Within r²SCAN, Y2PtZn (Fm-3m) is found to have an unscreened Drude plasma energy of 4.13 eV, a position of the lowest plasmon resonance of 12.09 eV, a −ε_1/ε_2 at 633 nm of 0.52, a fraction of incident sunlight absorbed by an opaque specimen of 40 %, a luminous transmittance T_lum for a 10 nm thin film of 55 % and an average imaginary part of the interband relative permittivity (800–2500 nm) of 40. Within r2SCAN+rVV10, rhombohedral Y8AsP3Te4 (R-3m) is found to have a spectral reflectance R(λ) at 450 nm of 29 %, a spectral reflectance R(λ) at 550 nm of 27 %, a spectral reflectance R(λ) at 633 nm of 25 % and a spectral reflectance R(λ) at 650 nm of 25 %. tetragonal cesium chloride (CsCl2) (I4/mmm) was studied in r2SCAN+rVV10, where its electron effective mass equals 3.10 m_e. Within r²SCAN, tetragonal manganese iridium sulfide (Mn2IrS4) (P4_122) is found to have a Mn 3d PDOS per atom integrated over occupied states of 5.3, a Mn 3d-band center vs. VBM (occupied states) of -3.18 eV, an Ir 5d PDOS per atom integrated over occupied states of 7.5, an Ir 5d-band center vs. VBM (occupied states) of -2.89 eV, a S 3p PDOS per atom integrated over occupied states of 4.7 and a S 3p-band center vs. VBM (occupied states) of -3.85 eV. A (105)-oriented surface of tetragonal CoPt4 intermetallic (I4/mmm) (top layer CoPt4, then CoPt4) was studied in r²SCAN, where its γ_surf equals 1.71 J m-2. Within r²SCAN, CaYAg6 (Pm-3) is found to have a NN Ag–Ag separation of 2.72 Å, a distance between the nearest calcium and silver atoms of 3.05 Å and a distance between the nearest yttrium and silver atoms of 3.05 Å. La3Ni4Al2 (C2/m) was studied in r²SCAN, where its product of resistivity and electron mean free path along the least favourable axis equals 24.6 ×10⁻¹⁶ Ω m². Within r2SCAN + spin-orbit coupling, tetragonal calcium silver tin sulfide (CaAg2SnS4) (I-42m) is found to have an intrinsic Seebeck coefficient at 900 K of -536 μV/K. 78.6Ta2O5·21.4ZrO2 glass was studied in r2SCAN+rVV10 (remark: a learned potential made the glass), where its material density equals 7.35 g/cm^3. Within SevenNet-0 (machine-learned potential), orthorhombic magnesium titanium oxide (MgTiO3) (Cmcm) is found to have an atomic volume of 9.9 Å³ per atom. Measurements on MgTiO3 (R-3) find a volume of 10.25 Å³/atom (diffraction). Within r2SCAN+U, triclinic strontium cobalt oxide (Sr12Co10O27) (P1) (remark: the magnetic order is undecided) is found to have a total magnetic moment per atom of 0.02 Bohr magnetons per atom. monoclinic yttrium copper sulfide (Y2CuS4) (P2_1/m) was studied in r²SCAN, where its Y 4d PDOS per atom integrated over occupied states equals 1.8, its Cu 3d PDOS per atom integrated over occupied states equals 9.6, its centroid of the occupied Cu 3d PDOS (E_F = 0) equals -3.06 eV, its S 3p PDOS per atom integrated over occupied states equals 4.7 and its centroid of the occupied S 3p PDOS (E_F = 0) equals -3.75 eV. Within r2SCAN+U, triclinic CuZnP2O7 (P-1) is found to have a MFA critical temperature T_c of 23 K, a θ_CW of -23 K, a bandwidth of the spin-wave dispersion of 12 meV, a spin-wave velocity v_sw (maximum) of 8.5 km/s and a lowest spin-wave speed c_min of 0.08 km/s. Nb2Se5 (C2/m) was studied in HISS, where its calculated band gap E_g equals 0.00 eV. Within r2SCAN+rVV10, monoclinic La6Sb2Te3S (C2/m) is found to have a La 5d PDOS per atom integrated over occupied states of 2.1, a centroid of the occupied La 5d PDOS (E_F = 0) of -2.94 eV, a La 4f PDOS per atom integrated over occupied states of 0.2, a centroid of the occupied La 4f PDOS (E_F = 0) of -2.11 eV, a Sb 5s PDOS per atom integrated over occupied states of 1.5 and a centroid of the occupied Sb 5s PDOS (E_F = 0) of -9.32 eV. F substituting for Te in orthorhombic RuTe2 was studied in r2SCAN with HSE06 band edges, where its ZPL of the conduction-band-to-defect transition (initial charge state 0) equals 0.69 eV, its structural relaxation energy after a defect of charge 0 captures an electron equals 0.23 eV, its mean phonon energy of the q → q − 1 electron-capture transition with q = 0 equals 18 meV, its Huang–Rhys factor S (lower bound, electron capture, q = 0) equals 13.0, its classical nonradiative multiphonon (NMP) barrier for electron capture in charge state 0 equals 0.22 eV and its vertical emission energy for radiative electron capture by the 0 state equals 0.46 eV.